DFT results

Q: What does r2SCAN+U give for tetragonal Cu$_3$VO$_4$ (space group #121)?
A: The E$_{form}$ is -1.34 eV/atom.

Q: What does DD-RSH-CAM give for O vacancy in SmBO3 (space group P-1) (site 2i at 0.03 0.03 0.77) (remark: further charges may be stable; 4f levels left out)?
A: The (0/2+) defect level above the top of the valence band is 5.42 eV, the (0/2+) defect level below the bottom of the conduction band is 3.39 eV, the (-/0) defect level above the top of the valence band is 7.04 eV, the (-/0) defect level below the bottom of the conduction band is 1.77 eV, the (2-/-) defect level above the top of the valence band is 7.15 eV and the (2-/-) defect level below the bottom of the conduction band is 1.66 eV.

Task: estimate the r2SCAN result for hexagonal Y$_3$Mg$_3$Cu$_2$Zn (space group #189).
Answer: bulk modulus 61 GPa

Q: What does r2SCAN give for MgZrIn6 (space group P4/mmm)?
A: The width of the photon-energy range with hyperbolic dispersion is 0.00 eV and the mean imaginary dielectric constant ε₂ due to interband transitions at wavelengths of 800 to 2500 nm is 76.

In experiments on the interface of Si with Si0.5Ge0.5, the valence band offset is 360 meV (Si0.5Ge0.5's edge is the higher, film, strained, on unstrained Si (y = 0), error 60 meV, in situ x-ray photoemission) and the conduction band offset is 165 meV (Si0.5Ge0.5's edge is the higher, film, strain-symmetrized pseudomorphic superlattice, approximate, temperature-dependent I-V transport).
Task: estimate the r2SCAN+rVV10 with HSE06 band edges result for SiGe (110) on Si (100), fit 3.
Answer: band offset VBM(SiGe) − VBM(Si) 0.218 eV and band offset CBM(SiGe) − CBM(Si) 0.111 eV

As measured, unstrained TiTe2 (P-3m1) has a band gap of 0 eV (metallic, no gap).
Task: estimate the GW (G₀W₀@PBEsol) result for 1T-TiTe2 (space group P-3m1) (+4.5% shear strain between [1-100] and [0001]).
Answer: calculated band gap 0.00 eV

Task: estimate the r2SCAN result for tetragonal Nb$_2$MoFe (space group #123).
Answer: g(E$_F$) 0.75 per eV per atom

Task: estimate the r2SCAN+rVV10 result for C14H10O2N2Cl2 (space group P-1).
Answer: E above hull 334 meV per atom, cohesive energy 5.10 eV/atom and mass per unit volume 1.66 g/cc